First-principles data

Compound  Symmetry  Case  measured  Theory  Remark  Result
In3La2Mg6  P-62m  -  -  r2SCAN meta-GGA  metallic, and in good metals electrons carry most of the heat  B/G ratio 2.47; longitudinal sound velocity 3.94 km s⁻¹; transverse elastic wave velocity vt 2.02 km s⁻¹; mean sound velocity vm 2.26 km s⁻¹; ΘD 225 K; amorphous limit of the lattice thermal conductivity 0.49 W m-1 K-1
CrPO4  Cmmm  -  CrPO4 (Imma): volume = 11.74 Å³/atom (diffraction)  r2SCAN+U  -  volume per atom 8.6 Å3/atom
B60Ba9O20  C2  -  -  r2SCAN meta-GGA  -  computed smallest valence-to-conduction band separation at the same k-point 0.12 eV
Ti2CrIn  P4/mmm  -  -  r2SCAN meta-GGA  -  modulus of rigidity (G) 66.6 GPa; modulus of elasticity 169 GPa; Poisson's ratio (μ) 0.27; calculated density 6.61 g/cc; bulk modulus 122 GPa; elastic anisotropy index Aᵁ 0.32
Bi2CdInNa  P2/m  -  -  r2SCAN+rVV10  -  volume per atom 32.2 Å3/atom
CaRuGa4  Pmma  -  -  r2SCAN meta-GGA  -  unscreened intraband plasma energy 4.04 eV; lowest unscreened intraband plasma energy over electric-field directions 2.58 eV; lowest plasmon frequency 14.20 eV; total solar absorptance of an opaque surface 46 %; visible transmittance T_vis at a film thickness of 10 nm 21 %; width of the hyperbolic region 0.00 eV
(1 1 0)-oriented BNi2 surface  I4/mcm  terminated by a half layer of Ni over Ni  -  r2SCAN meta-GGA  -  Ni surface-atom displacement along the outward normal, referenced to the slab center -0.24 angstrom
InRh2U2  P4/mbm  -  -  DFT-LDA  doubtful: it includes the strain energy of another functional's geometry  enthalpy of formation -0.25 eV/atom
MoO4Zr  I4_1/amd  -  -  r2SCAN+U  has imaginary modes; without LO-TO splitting  ω_max(Γ) 687 cm-1
AuSe2Y  R-3m  -  -  r2SCAN meta-GGA  -  lowest zone-centre optic mode frequency (negative when imaginary) 53.20 cm-1
La4Se3Sn  I4/mmm  uniaxial strain ∥ [100]: +1.6%  -  MACE-MPA-0 (machine-learned potential)  -  lowest zone-centre optic mode frequency (negative when imaginary) 60.75 cm-1
Al4Ir2NiPt  P4mm  Zn replacing Ir (8-fold site), on 1 of 8 sublattice sites  -  r2SCAN meta-GGA  -  mean density of states in a window of roughly ±0.4 eV centred on EF 0.288 states/eV per atom
BO3Rh  R-3c  -  -  HSE06 hybrid DFT  -  computed bandgap 3.14 eV
C10H8Br2CdN2  Pban  -  -  r2SCAN+rVV10  -  mean atoms-in-molecules (AIM) charge on N -1.33 e; mean atoms-in-molecules (AIM) charge on H 0.10 e; mean atoms-in-molecules (AIM) charge on Cd 1.15 e; mean atoms-in-molecules (AIM) charge on C 0.20 e; mean atoms-in-molecules (AIM) charge on Br -0.64 e
Na2SrPaF8  I-4m2  -  -  r2SCAN meta-GGA  -  E above hull 19 meV per atom; cohesion energy 5.25 eV/atom; calculated density 4.90 g/cc; formation energy with SOC -3.787 eV/atom
Hf2Sc3Zr3  Immm  -  -  r2SCAN meta-GGA  -  optical absorption per unit volume of a small spherical particle in water between 400 and 700 nm 19 μm²/μm³; optical absorption per unit volume of a small spherical particle in water between 700 and 1350 nm 4.7 μm²/μm³
BaO3  Aea2  at 2.5 GPa  -  HLE16  -  orientationally averaged electronic relative permittivity εr,∞ 2.649; n∞ (orientational average) 1.628
C12H8F2N2  P2_1/c  -  -  r2SCAN+rVV10  -  elastic stiffness constant C11 33.8 GPa; elastic stiffness constant C12 8.1 GPa; elastic stiffness constant C13 12.9 GPa; elastic stiffness constant C22 17.8 GPa; elastic stiffness constant C23 5.9 GPa; elastic stiffness constant C33 23.2 GPa
Co3GaSm3  Cmcm  -  -  r2SCAN meta-GGA  -  maximum sphere-projected spin moment ms without 4f moments 1.48 μ_B; total energy of the lowest non-AM ordering minus that of the lowest AM ordering -95 meV per magnetic atom
CaCl9Cs3Mg2  P-3m1  -  -  r2SCAN+rVV10  -  DOS effective mass md* of the conduction band 0.42 m_0; effective density of states at the conduction band edge at 300 K 6.8e+18 per cm³; E_CB2 − E_CB1 0.57 eV; mh 2.1 m_0; hole density-of-states effective mass 7.9 m_0; effective valence band density of states (300 K) 5.5e+20 per cm³
CaRu2Sn2B  P4/mmm  99Ru Mössbauer spectrum  -  r2SCAN meta-GGA  -  Ru isomer shift relative to Ru metal -0.50 mm/s; Ru Mössbauer quadrupole coupling constant e²qQ -0.34 mm/s; electric field gradient Vzz at Ru -4.37 ×10²¹ V/m²; Ru-site field-gradient asymmetry parameter 0.70
Cs2Te2Zn  Ibam  -  -  an optimally tuned hybrid (PBE-based, with a spin-orbit correction)  -  computed Eg^dir − Eg (optimally tuned hybrid) 0.04 eV
CaAuBr4  P21/c  -  -  r2SCAN+rVV10 shifted to the HSE06 gap  -  refractive index in the long-wavelength limit 2.19; optical permittivity ε_opt 4.80; n at 589 nm 2.38; birefringence in the long-wavelength limit 0.292; optical anisotropy Δn (589 nm) 0.208; direct absorption edge (α = 1 μm⁻¹) 1.29 eV
SmVO4  I41/amd  -  -  r2SCAN meta-GGA  -  highest polar LO phonon frequency 960 cm-1
LaIr2  Fd-3m  -  -  r2SCAN meta-GGA  -  La 5d projected DOS at the Fermi level (states/eV per La atom) 0.16; La 4f projected DOS at the Fermi level (states/eV per La atom) 0.024; Ir 5d projected DOS at the Fermi level (states/eV per Ir atom) 0.34
C17H12N2O  P-1  -  -  r2SCAN+rVV10  -  E above hull 273 meV per atom; cohesion energy 5.32 eV/atom; calculated density 1.38 g/cc
MgNiO2  P4/mmm  -  -  r2SCAN+U  -  elastic stiffness constant C11 358 GPa; elastic stiffness constant C12 105 GPa; elastic stiffness constant C13 104 GPa; elastic stiffness constant C33 362 GPa; elastic stiffness constant C44 121 GPa; elastic stiffness constant C66 124 GPa
AlRh2Ta  P4/mmm  -  -  PET-OMAD-S (machine-learned potential)  without LO-TO splitting  ω_max(Γ) 330 cm-1
NaAc(SO4)2  P-1  -  -  r2SCAN meta-GGA  -  average electron effective mass 0.49 m_0
In2AsP  Pmn21  -  -  r2SCAN meta-GGA  -  lattice thermal conductivity along the a axis at 300 K from the Boltzmann transport equation with r2SCAN 35.45 W m-1 K-1; r2SCAN lattice thermal conductivity κL in the b direction at 300 K from the phonon Boltzmann equation 36.26 W m-1 K-1; r2SCAN BTE lattice thermal conductivity along c at 300 K 34.19 W m-1 K-1; phonon mean free path at 50% cumulative lattice thermal conductivity at 300 K (BTE, r2SCAN) 878.1 nm; isotope-pure κph at T = 300 K, averaged over directions (BTE, r2SCAN) 35.40 W m-1 K-1; four-phonon contribution to the total scattering rate of heat-carrying phonons at 300 K (r2SCAN) 27 %
AsBO5Pb  P3_1  at T = 300 K  -  r2SCAN meta-GGA  -  frequency at 90% cumulative lattice thermal conductivity 641 cm-1
AuCa2N  Cmcm  free holes  -  HSE06 with spin–orbit coupling  -  S at carrier concentration 1e+20 cm⁻³ and T = 900 K 21 μV K⁻¹; S at carrier concentration 1e+21 cm⁻³ and T = 900 K 32 μV K⁻¹